Calculated properties

Ca2 O6 Pt1 Rh1 (C2/m, monoclinic) was studied in DFT-r2SCAN, where its root mean square displacement (RMSD) of Ca along the crystallographic a axis at 298 K equals 0.075 Å, its rms displacement of Ca along the b axis at 298 K equals 0.068 Å, its √⟨u_c²⟩ of Ca at 298 K equals 0.078 Å, its root mean square displacement (RMSD) of Pt along the crystallographic a axis at 298 K equals 0.052 Å, its rms displacement of Pt along the b axis at 298 K equals 0.046 Å and its √⟨u_c²⟩ of Pt at 298 K equals 0.050 Å.
Measurements on La2Ti2O7 (P21) find an optical gap of 4.0 eV, an optical gap of 4.05 eV (from a Tauc plot, at an unstated temperature, by diffuse reflectance, on a powder) and a density of 5.6 g/cm³. pyrochlore La2Ti2O7 (Fd-3m) was studied in DFT-HSE06, where its computed minimum direct band gap equals 4.47 eV, its computed Eg (with SOC) equals 4.45 eV, its crystallographic density Dx equals 5.75 g cm⁻³ and its E_hull (compound itself excluded from the hull) equals 60 meV per atom.
tetragonal NaTaO3 (P4/mbm) was studied in r2SCAN, of the electrons alone, at long wavelengths, where its refractive index equals 2.174 and its birefringence equals 0.002.
Sb1 Sc2 Te1 (P6_3/mmc, hexagonal) was studied in DFT-r2SCAN, where its shear modulus G equals 41 GPa and its E-modulus equals 103 GPa.
Within DFT-r2SCAN, Sc2WO6 (P42/mnm) is found to have a 1D RMS atomic displacement (O, 0 K) of 5.4 pm, a 1D RMS atomic displacement (O, 300 K) of 7.5 pm, a 1D RMS atomic displacement (Sc, 0 K) of 4.1 pm, a 1D RMS atomic displacement (Sc, 300 K) of 6.8 pm, a 1D RMS atomic displacement (W, 0 K) of 2.6 pm and a 1D RMS atomic displacement (W, 300 K) of 5.3 pm.
Within r2SCAN+rVV10, P6_3mc BeO (11-20) on top of P2_13 RuSi (110) is found to have a work per unit area to separate the interface into two free surfaces of 0.66 J/m^2, a closest atomic contact across the interface of 1.78 Å and a potential step due to the interface dipole of -1.81 eV.
Within r2SCAN+rVV10, RhPBr2 (P3m1) is found to have an electron density-of-states effective mass of 0.79 m_e, a NC (300 K) of 1.8e+19 per cm³, an energy difference between the first and second conduction bands of 1.16 eV, a hole effective mass of 1.6 m_e, a valence band DOS mass of 5.9 m_e and a valence band effective density of states Nv at 300 K of 3.6e+20 per cm³.
Within r2SCAN with HSE06 band edges, cobalt replacing indium (Co_In) in Ga1 In1 O4 Zn1 (R3m, rhombohedral) is found to have an E_ZPL (electron capture, initial charge +1) of 1.85 eV, a lattice relaxation energy for electron capture by the +1 charge state of 0.59 eV, an average vibrational quantum for electron capture by a centre of charge +1 of 62 meV, a lower bound on the Huang–Rhys factor S for electron capture in charge state +1 of 9.6, a classical barrier for nonradiative electron capture in the +1 charge state of 0.68 eV and an emission peak energy for radiative electron capture in charge state +1 of 1.26 eV.
hexagonal MnAs(0001) (terminated by a half-occupied layer of As over Mn) was studied in DFT-r2SCAN, where its m_loc of the uppermost Mn sites equals 3.85 μB.
Experimentally, F6 Ge1 H10 N4 (phase not stated) has a density of 2.406 g/cm³ (298 K, monoclinic). Within r2SCAN+rVV10, F6 Ge1 H10 N4 (P2_1/c, monoclinic) is found to have an E_hull of 128 meV per atom, an E_coh of 3.66 eV per atom and a crystallographic density Dx of 2.59 g cm⁻³.
Ba1 Hf1 Li2 Se4 (I-42m, tetragonal) was studied in PET-OMAD-S (machine-learned potential), where its modulus of rigidity (Hill average) equals 7.10 GPa, its Young's modulus (Voigt–Reuss–Hill average) equals 19.87 GPa, its Poisson's ratio νH in the Hill approximation equals 0.399, its longitudinal sound velocity vl (polycrystalline) equals 2.884 km/s, its isotropic aggregate VS equals 1.181 km/s and its Debye temperature from elastic constants equals 133.8 K.
Within DFT-r2SCAN, Au1 K1 S5(110) (Ibam, orthorhombic) (terminated by 2 S over a half-occupied layer of K and S) is found to have a γ_surf of 0.1 J/m^2.